DFT results

formula & symmetry & system & measured & theory & remark & result \\
\hline
Ag1 Pd3 Ta2 & Pm, #6 & - & - & DFT (PBEsol) & - & theoretical density 13.96 g cm⁻³; mean nearest-neighbor separation 2.717 Å; lattice constant a 4.816 Å; lattice constant b 4.602 Å; c 4.862 Å; β (conventional cell) 119.4 deg \\
Li2 Mo2 O11 Se2 & Pmn2_1, #31 & at the r2SCAN geometry & - & r2SCANh & - & calculated direct gap Eg^dir 3.50 eV \\
YRh3In2 & P-3m1 & - & - & r2SCAN meta-GGA & - & principal EFG component Vzz at the Y site -0.37 ×10²¹ V/m²; asymmetry parameter η of the Y EFG tensor 0.00 \\
F6 La1 Rb2 & P-62m, #189 & - & - & r2SCAN meta-GGA & - & atomic volume 17.9 Å3/atom \\
Cd2 Cl9 Cr1 Rb3 & C2/m, #12 & - & - & HSE06 hybrid DFT & - & largest sphere-integrated Cr moment magnitude 3.45 Bohr magnetons \\
Mg4 Se5 Zn1 & P2_1, #4 & temperature: 900, bands: hse06, carriers: electrons, doping: 19 & - & r2SCAN's bands fitted to HSE06's (with spin-orbit coupling) & - & Eg of the adopted band structure in HSE06 with spin-orbit interaction 3.34 eV \\
Mg2TiAl & P4/mmm & - & - & AM05 & - & atomic volume 18.2 Å3/atom \\
C10H16N2O2 & P-1, #2 & at 1 gigapascals & C10H16N2O2 (P-1) at ambient pressure: volume 8.25 Å³/atom (150 K, diffraction) & r2SCAN+D3(BJ) & - & atomic volume 7.5 Å3/atom \\
Co1 Hf1 Si1 & P4/nmm, #129 & - & - & r2SCAN meta-GGA & - & imaginary part of the interband dielectric function at 3 eV 8.8; imaginary part of the interband dielectric function at 5 eV 8.2 \\
Cr3 Ge1 W2 & R-3m, #166 & - & - & r2SCAN meta-GGA & - & number of 4p electrons per germanium atom in filled states 3.0; DOS-weighted average of E − EF over occupied Ge 4p states -4.97 eV \\
Ce1 Na2 Se4 Y1 & P2/m, #10 & - & - & r2SCAN+rVV10 & - & electron DOS effective mass 0.71 m_e; effective density of states at the conduction band edge at 300 K 1.5e+19 cm⁻³; energy separation to the next conduction band of the same spin 0.02 eV; energy of the opposite-spin conduction band minimum above the CBM 0.09 eV; hole DOS mass mdh 15 m_e; Nv at 300 K 1.5e+21 cm⁻³ \\
InGa2P2Sb & Imm2 & - & - & rSCAN & - & calculated VBM–CBM gap 0.46 eV \\
Sc3Pd2PtIn3 & P-62m & - & - & r2SCAN meta-GGA & - & 3d-projected local density of states at the Fermi level per eV per scandium atom 1.19; 4d-projected local density of states at the Fermi level per eV per palladium atom 0.17; 5d-projected local density of states at the Fermi level per eV per platinum atom 0.32; 5s-projected local density of states at the Fermi level per eV per indium atom 0.023; 5p-projected local density of states at the Fermi level per eV per indium atom 0.83 \\
Gd1 P1 Pd1 & P6_3/mmc, #194 & - & - & r2SCAN meta-GGA & - & spectral reflectance R(λ) at 450 nm 38 %; spectral reflectance R(λ) at 550 nm 44 %; spectral reflectance R(λ) at 633 nm 51 %; spectral reflectance R(λ) at 650 nm 51 % \\
Cu2 Ga1 In1 S4 & I-42m, #121 & calculated at 600 K & - & r2SCAN meta-GGA & - & 50% thermal conductivity accumulation frequency at 100 nm grain size 46 cm^-1; 90% thermal conductivity accumulation frequency at 100 nm grain size 92 cm^-1 \\
O48 Sn15 Te1 Zn16 & R3, #146 & - & - & r2SCANh & - & E_f -1.70 eV atom⁻¹ \\
Ca2Pb (dicalcium plumbide) & Pnma, #62 & self-trapped hole & - & r2SCAN meta-GGA & no self-trapped carrier was found & self-trapping energy EST 0.00 eV \\
MgCd4S5 & R3m & - & - & r2SCAN meta-GGA & signs depend on the cell's orientation & d33 (SHG) -11.9 pm/V; d22 (SHG) 9.41 pm/V; d31 (SHG) 6.17 pm/V \\
Au3 Bi1 Ca2 Ga4 & P-4m2, #115 & - & - & r2SCAN meta-GGA & - & volume-normalized absorption cross section of a small nanosphere in water (400–700 nm) 16 μm²/μm³; volume-normalized absorption cross section of a small nanosphere in water (700–1350 nm) 4.8 μm²/μm³ \\
tetragonal titanium trialuminide (001) with a cubic iridium(100) overlayer & - & - & - & r2SCAN+rVV10 & - & work per unit area to separate the interface into two free surfaces 6.95 J/m^2; smallest cross-interface atomic separation 2.62 Å; ΔΦ (Ir relative to TiAl3) 1.36 eV \\
Ge1 Na1 O5 Ta1 & C2/c, #15 & - & - & r2SCAN meta-GGA & - & frequency of the highest polar LO mode 909 cm^-1 \\
orthorhombic zinc germanium nitride & Pna2_1, #33 & electrons & - & HSE06 with spin–orbit coupling & - & Seebeck coefficient at 600 K and a carrier concentration of 1e+18 cm⁻³ -390 μV K⁻¹; Seebeck coefficient at 600 K and a carrier concentration of 1e+19 cm⁻³ -201 μV K⁻¹; Seebeck coefficient at 600 K and a carrier concentration of 1e+20 cm⁻³ -65 μV K⁻¹ \\
BiTeI (bismuth telluroiodide) & P3m1, #156 & - & BiTeI (P-3m1): band gap 0.38 eV & MS2 & - & calculated direct gap Eg^dir 1.55 eV \\
SrO (strontium oxide) & P6_3/mmc, #194 & starting from the wurtzite structure & SrO (cubic, Fm-3m): static permittivity 13.3 & r2SCAN meta-GGA & - & static k value 9.3 \\
Pb2ZrTiO6 & P4mm & - & - & r2SCAN meta-GGA & - & Kurtz–Perry effective second-harmonic generation coefficient dKP 12.0 pm/V; maximum second-order NLO coefficient d for co-polarized fundamental and SH waves 14.1 pm/V; Miller coefficient 0.101 pm/V \\
Br2 Cl2 Li2 V1 & Cmmm, #65 & - & - & r2SCAN+U & - & principal EFG component Vzz at the Cl site 2.00 ×10²¹ V/m²; asymmetry parameter η of the Cl EFG tensor 0.02; magnitude of e²qQ/h at the Cl site 3.94 MHz; highest nuclear quadrupole resonance frequency of chlorine 1.97 MHz \\
Mg2 O1 S1 & Pmmn, #59 & electrons & - & r2SCAN with spin–orbit coupling & - & Seebeck coefficient at 300 K and a carrier concentration of 1e+18 cm⁻³ -430 μV K⁻¹; Seebeck coefficient at 300 K and a carrier concentration of 1e+19 cm⁻³ -238 μV K⁻¹; Seebeck coefficient at 300 K and a carrier concentration of 1e+20 cm⁻³ -86 μV K⁻¹; Seebeck coefficient at 300 K and a carrier concentration of 1e+21 cm⁻³ -27 μV K⁻¹ \\
Ir(111) on YAlO3(100) (orthorhombic perovskite structure) & - & - & - & r2SCAN+rVV10 & - & separation between the metal and substrate slabs 2.11 Å \\
Ba2 Ga3 Ge4 Zn1 & P-4m2, #115 & - & - & r2SCAN meta-GGA & - & number of 4p electrons per gallium atom in filled states 2.2; DOS-weighted average of E − EF over occupied Ga 4p states -4.33 eV; number of 4s electrons per germanium atom in filled states 1.5; DOS-weighted average of E − EF over occupied Ge 4s states -8.51 eV; number of 4p electrons per germanium atom in filled states 3.1; DOS-weighted average of E − EF over occupied Ge 4p states -3.12 eV \\
Ac2 Cd1 O4 & I4/mmm, #139 & in the MgAc2O4 lattice & - & r2SCAN meta-GGA & - & frequency of the lowest Γ-point optical mode (negative values denote imaginary frequencies) -168.6 cm^-1 \\
BaSb2F12 (barium hexafluoroantimonate) & P-1, #2 & Ge_Sb defect & - & HSE06 hybrid DFT & further charges may be stable & ε(0/-1) − Ev 2.43 eV; Ec − ε(0/-1) 4.96 eV \\
AgPbIrH6 & P3m1 & - & - & r2SCAN meta-GGA & - & frequency of the lowest Γ-point optical mode (negative values denote imaginary frequencies) -215.9 cm^-1; mean high-frequency relative permittivity 6.713; orientationally averaged refractive index in the long-wavelength limit 2.591; birefringence n∥ − n⊥ relative to the optic axis -0.348 \\